Calculated properties

r²SCAN+rVV10 run on Br₆MgTlY (P-31c) finished: CBM effective mass = 1.40 m_0
CAM-B3LYP run on F₄O₂Rb₂S (I4/mmm) finished: cell volume per atom = 16.8 Å^3/atom
r²SCAN+SOC run on xenotime-type scandium phosphate, electrons finished: S (300 K, doping 1e+18 cm⁻³) = -820 uV/K, S (300 K, doping 1e+19 cm⁻³) = -622 uV/K, S (300 K, doping 1e+20 cm⁻³) = -423 uV/K, S (300 K, doping 1e+21 cm⁻³) = -224 uV/K
PBEsol+U run on Cu₅O₁₃Sc₅ (P1) (remark: without LO-TO splitting) finished: maximum zone-center phonon frequency (no LO-TO splitting) = 661 cm-1
r2SCAN run on N₄PmTb₃ (P2/c) finished: shortest Tb–N bond length = 2.45 Å, shortest Pm–N bond length = 2.51 Å
LDA run on TlHBr2 (I4/mcm), +3% shear strain between [110] and [001] finished: CBM effective mass = 0.31 m_0
r2SCAN run on AuCo₃Si₆ (R-3m) finished: mean net atomic charge of Co from Bader analysis = -1.01 e, mean net atomic charge of Au from Bader analysis = -0.51 e, mean net atomic charge of Si from Bader analysis = 0.59 e
r²SCAN+U run on F₆InKMn (P-31c) finished: absolute difference between majority- and minority-spin VBM energies = 2.93 eV, opposite-spin conduction band edge above the CBM = 0.21 eV
r2SCAN run on Al₂CaPtSi (I4mm) finished: interband ε_2 averaged over 800–2500 nm = 12
r2SCAN run on FO₄Sb₃ (P2/c) finished: band gap pressure coefficient = -87.7 meV/GPa, calculated bandgap volume deformation potential α_V = 2.94 eV, calculated derivative of the smallest direct gap with respect to ln V = 3.52 eV, modulus of hydrostatic compression = 33.5 GPa
r2SCAN run on Ca₂Ir₃Zr (P6₃/mmc) finished: electron-phonon coupling strength = 1.98, proportion of the total e-ph coupling strength λ carried by the three lowest-lying branches = 46 %, critical temperature for superconductivity = 13 K, anisotropic superconducting transition temperature = 15 K, critical temperature T_c estimated with McMillan's equation = 12 K, Tc (Allen-Dynes) = 14 K
r2SCAN run on skutterudite Co₂Ge₃Te₃ (R-3) finished: energy above the hull (EAH) = 0.0 meV/atom, cohesive energy E_c = 3.63 eV per atom, mass per unit volume = 7.20 g cm⁻³, spin-orbit-corrected formation energy per atom = -0.141 eV per atom
PBEsol run on Mg₆PSe₅ (R3m), distant dopant pair finished: total spin moment per cell = 2 μ_B, largest on-site spin moment = 0.423 μ_B, binding energy E_b of the defect pair (negative for attraction) = -0.049 eV
HSE06 run on rhombohedral bismuth triiodide, bismuth vacancy (V(Bi)) (remark: further charges may be stable) finished: (+/3+) charge transition level above the VBM = 0.24 eV, (+/3+) charge transition level below the CBM = 2.84 eV, (-/+) charge transition level above the VBM = 0.99 eV, (-/+) charge transition level below the CBM = 2.09 eV, (3-/-) charge transition level above the VBM = 1.39 eV, (3-/-) charge transition level below the CBM = 1.69 eV
r2SCAN run on Hf₁₀NiSb₄Sn (I422) finished: V_zz(Sb) = 13.8 ×10²¹ V/m², asymmetry parameter η of the Sb EFG tensor = 0.71, absolute value of the nuclear quadrupole coupling constant of antimony = 181 MHz, Sb NQR frequency ν_NQR (highest line) = 50.2 MHz
r2SCAN run on CeNa₆O₅ (I4mm), at T = 300 K finished: κ_L ∥ a (within one 100 nm grain) = 1.9 W m-1 K-1, κ_L along b in a single 100 nm grain = 1.9 W m-1 K-1, phonon thermal conductivity in the c direction inside one 100 nm grain = 2.1 W m-1 K-1
r2SCAN run on NiPdCuSb (F-43m) finished: colour parameter L* = 70, CIELAB a* (+ red, − green) = -4, CIE 1976 b* coordinate = -8, chroma C* = 9
HSE06 run on Sr2MgS3 (P-3m1) finished: ΔH_f = -2.02 eV per atom
r2SCAN run on GeSi₆₄ (P-43m), (111) slab, terminated by Ge over 16 Si finished: work function φ = 4.73 eV
r2SCAN run on La4AuO7 (C2/m) finished: second-order elastic constant C46 = -20.4 GPa
PBEsol run on V11Mn8Al5 (C2/m) finished: ΔH_f = -0.17 eV per atom
r2SCAN run on AlAu₂MgZn (P3m1) finished: V_zz(Mg) = 2.78 ×10²¹ V/m², asymmetry parameter η of the Mg EFG tensor = 0.00, absolute value of the nuclear quadrupole coupling constant of magnesium = 13.4 MHz, Mg NQR frequency ν_NQR (highest line) = 4.02 MHz, V_zz(Zn) = -6.35 ×10²¹ V/m², asymmetry parameter η of the Zn EFG tensor = 0.00
r2SCAN run on orthorhombic bismuth(III) selenide, applied [010]–[001] shear of +0.75% finished: average nearest-neighbor distance = 2.768 Å, minimum distance from Se to its nearest neighbors = 2.714 Å, d_max from Se to its first coordination shell = 3.227 Å
r2SCAN run on LuNpOP (Pmc2₁) finished: shortest Lu–O bond length = 2.17 Å, shortest Np–O bond length = 2.35 Å, shortest Lu–P bond length = 2.65 Å
r2SCAN run on Co2GaAl (Fm-3m) finished: cell volume per atom = 11.4 Å^3/atom
r2SCAN run on CO₇SiY₂ (P-1), neutral carbon vacancy (V(C)), C-rich finished: total moment difference (final − initial) = 0.0 μ_B
HSE06 run on AsBrHg₂ (Pmma) finished: calculated electronic band gap = 1.09 eV
optB88-vdW run on SnS (Cmc21), -1.5% biaxial strain in the (001) plane finished: calculated electronic band gap = 1.03 eV [measured: unstrained SnS (Pnma): band gap = 1.01 eV (powder, diffuse reflectance spectroscopy)]
r2SCAN run on CoRuAl2 (Fm-3m) finished: cell volume per atom = 12.4 Å^3/atom
r²SCAN, at 300 K with vibrations run on rocksalt barium oxide finished: V(300 K) from r2SCAN with phonon contributions = 21.62 Å^3/atom
PBEsol run on GeO₈SrV₂ (C2/m) finished: ε_s = 11.9
r²SCAN+rVV10 run on Cl₄CsPu (P2₁/c) finished: CBM effective mass = 9.30 m_0